Computed values

CuNBr (#164) by HSE06 → calculated band gap 2.74 eV
cesium scandium gallium chloride (Cs2ScGaCl6) (#225) by r²SCAN+rVV10 → density 3.26 g/cm³, energy above competing phases 58 meV/atom, cohesive energy 3.84 eV/atom
CsCl-type YMg by r2SCAN (remark: without LO-TO splitting) → highest zone-center phonon 229 cm⁻¹
BiGeAsO6 (#149) by HSE06 → calculated least direct gap 4.26 eV
ordered Sr0.5Ca0.5Hf0.5Ti0.5O3 (#216) by revTPSS (remark: doubtful: it includes the strain energy of another functional's geometry) → formation energy -3.24 eV per atom
In2GeSiO7 (Cm), -0.75% biaxial strain in the (100) plane by MACE-MPA-0 (machine-learned potential) → lowest optical phonon at the zone centre (negative if imaginary) 95.02 cm⁻¹
copper indium tin phosphide (CuInSn2P4) (#82) by PBEsol → lowest optical phonon at the zone centre (negative if imaginary) 73.22 cm⁻¹
EuIrGa2 (Cmcm) by r2SCAN → bulk modulus 72 GPa
GaInN2 (P-4m2) by PBEsol → volume 13.3 Å³ per atom
lithium arsenide (Li3As) (#194), uniaxial [0001] strain of +3%, laterally clamped by RPBE → energy relative to the unstrained cell 3.684 meV/atom, uniaxial stress, positive in tension 2.175 GPa
HfSSe (#187), Te_Se, 1/8 substitution by r²SCAN+D3(BJ) → substitution energy 0.94 eV
Ca-Pb-Sn compound CaPb3Sn (#65) by r2SCAN → width of the hyperbolic range of photon energy 0.00 eV, chroma C* 1, lightness L* 91, redness a* -1, yellowness b* 1, least plasma energy over polarisations 4.74 eV
Li8SeS3 (Pm-3m) by PET-OMat-S (machine-learned potential) → transverse speed of sound in a polycrystal 3.871 km/s, elastic Debye temperature 503.8 K
titanium vanadium antimonide (Ti3V2Sb3) (#193) by PBEsol → density 7.30 g/cm³, states at Fermi level 1.12 per eV per atom
TiMnGa (P63/mmc) by PBE → magnetic moment 0.64 μB per atom
GaSCl (#29) by r²SCAN+rVV10 → density 3.22 g/cm³, energy above competing phases -29 meV/atom, cohesive energy 3.56 eV/atom
NiB2O4 (#15) by r²SCAN+U → volume 7.7 Å³ per atom
Sc2CF2 (#164) by HSE06 → calculated least direct gap 2.37 eV
wurtzite CdS (#186) by GW (G₀W₀@PBE) → calculated band gap 2.04 eV; vs measured: band gap 2.42 eV (wurtzite, at Γ)
zinc blende CuCl (#216) by HSE06 → magnetic moment 0.00 μB per atom
YPt2Sn (Fm-3m) by PBEsol → volume 19.0 Å³ per atom
GaAlN2 (P3m1), +2.4% biaxial strain in the (0001) plane by HSE06@PBE → calculated smallest direct gap 3.829 eV
face-centered cubic Pt, external pressure of 2.5 GPa by LDA → volume 14.6 Å³ per atom; vs measured: Pt (Fm-3m) at ambient pressure: volume 15.09 Å³/atom (diffraction)
scandium ruthenium telluride (ScRuTe) (#216) by r2SCAN → phonon-limited resistivity at 300 K 40.9 μΩ cm